{"compound": "Cl4 I2 Mo1 Tl2", "space_group": "C2/m, monoclinic", "method": "r2SCAN+U+rVV10", "magnetization M [Bohr magnetons per atom]": 0.00}
{"compound": "Na2TlGdI6", "space_group": "C2", "method": "r2SCAN+rVV10", "magnetization M [Bohr magnetons per atom]": 0.70}
{"compound": "Gd₂Mo₃O₁₂ (gadolinium molybdate)", "space_group": "P4̄2₁m, tetragonal", "method": "r2SCAN", "magnetization M [Bohr magnetons per atom]": 0.00}
{"compound": "Bi5 La3 Ti1", "space_group": "P6₃/mcm, hexagonal", "method": "r2SCAN", "magnetization M [Bohr magnetons per atom]": 0.00}
{"compound": "As3 La1 Th2", "space_group": "C2/m, monoclinic", "method": "r2SCAN+rVV10", "magnetization M [Bohr magnetons per atom]": 0.00}
{"compound": "Heusler Co₂FeSi", "method": "PBEsol+SOC", "magnetization M [Bohr magnetons per atom]": 1.30, "measured": "saturation moment per atom = 1.488 μB (full Heusler L21)"}
{"compound": "L12 CrNi₃", "method": "WC", "magnetization M [Bohr magnetons per atom]": 0.57}
{"compound": "Mo1 S4 V1", "space_group": "P6̄m2, hexagonal", "method": "rVV10", "magnetization M [Bohr magnetons per atom]": 0.14}
{"compound": "Br12 Pu7 Sb1", "space_group": "R3̄, rhombohedral", "method": "r2SCAN+U", "magnetization M [Bohr magnetons per atom]": 2.05}
{"compound": "ordered Mg₀.₈Cd₀.₂Ag", "space_group": "P4/mmm, tetragonal", "method": "r2SCAN", "magnetization M [Bohr magnetons per atom]": 0.00}
{"compound": "Mg14CoVO16", "space_group": "Pmmm", "method": "r2SCAN+U", "magnetization M [Bohr magnetons per atom]": 0.00}
{"compound": "Ag1 Br3 Cl3 Cs1 Ru1", "space_group": "P1, triclinic", "method": "TASK", "magnetization M [Bohr magnetons per atom]": 0.22}
{"compound": "MnSAt", "space_group": "Pmmn", "method": "r2SCAN+rVV10", "magnetization M [Bohr magnetons per atom]": 0.00}
{"compound": "MoFe4", "space_group": "P-1", "method": "r2SCAN", "remark": "doubtful", "magnetization M [Bohr magnetons per atom]": 1.79}
{"compound": "Mn1 Nb2", "space_group": "I4/mcm, tetragonal", "method": "MS0", "magnetization M [Bohr magnetons per atom]": 0.41}
{"compound": "Fe2 Mn3 Nb1 O24 P6", "space_group": "P1, triclinic", "method": "r2SCAN+U", "magnetization M [Bohr magnetons per atom]": 0.00}